Simulation summary

Crystal & Symmetry & Case & Functional & Remark & net magnetic moment μ [μB/atom] & expt. \\
\hline
HfRuGa intermetallic & P$\bar{6}$2m, #189 & - & r2SCAN & - & 0.00 & - \\
Mn$_8$Al intermetallic & Fmmm, #69 & - & r2SCAN & - & 0.00 & - \\
β-FeSi$_2$ & - & - & r2SCAN & - & 0.00 & - \\
KEuCuH$_4$ (potassium europium copper hydride) & P2$_1$/m, #11 & - & r2SCAN & - & 1.00 & - \\
In2AlP3 & Imm2 & - & r²SCAN+rVV10 & - & 0.00 & - \\
CrMoN$_2$ (chromium molybdenum nitride) & P4/mmm, #123 & at 9 gigapascals & LDA & - & 0.45 & - \\
LaMnSiN & P4/nmm, #129 & uniaxial [001] strain of -2.4% & HSE06 & - & 0.71 & - \\
Ti$_2$CoNi intermetallic & P4/mmm, #123 & - & r2SCAN & - & 0.00 & - \\
Na$_2$BaO (sodium barium oxide) & P4/nmm, #129 & - & r2SCAN & - & 0.00 & - \\
Y$_5$GaS$_4$ (yttrium gallium sulfide) & Cmcm, #63 & - & PBEsol & - & 0.00 & - \\
TiCrN$_2$ (titanium chromium nitride) & P4/mmm, #123 & - & AM05 & - & 0.62 & - \\
Ba(BF4)F & Pmn21 & - & r²SCAN+rVV10 & - & 0.00 & - \\
Y$_2$Co$_3$Ni intermetallic & R$\bar{3}$m, #166 & - & r2SCAN & - & 0.52 & - \\
wolframite-type MnMoO$_4$ & - & - & AM05 & not the ground state & 0.83 & - \\
Rb$_3$Rh$_2$I$_9$ (rubidium rhodium iodide) & P6$_3$/m, #176 & - & vdW-DF-cx & - & 0.00 & - \\
Fe7Si4O16 & P-1 & - & r²SCAN+U & the magnetic order is undecided & 0.07 & - \\
CuSiO$_3$ & Pmma, #51 & - & r²SCAN+U & - & 0.00 & - \\
Ti$_4$ZnAl$_4$ intermetallic & I4/mmm, #139 & - & r2SCAN & - & 0.00 & - \\
Zr$_2$IrSn intermetallic & Pmn2$_1$, #31 & - & r2SCAN & - & 0.00 & - \\
PtCuSn$_2$ intermetallic & P$\bar{3}$m1, #164 & - & r²SCAN+rVV10 & - & 0.00 & - \\
AgCrSe$_2$ (silver chromium selenide) & R3m, #160 & - & r2SCAN & - & 0.00 & saturation moment per atom = 0.7 μB (hexagonal delafossite-type, polar R3m, single crystal, in a saturating field, pulsed-field magnetization) \\
Nb2S3 & P21/m & - & r2SCAN & - & 0.03 & - \\
BaBiCoO$_4$ (barium bismuth cobalt oxide) & P$\bar{1}$, #2 & - & r²SCAN+U & - & 0.00 & - \\
YIr$_5$ intermetallic & P6/mmm, #191 & - & r2SCAN & - & 0.00 & - \\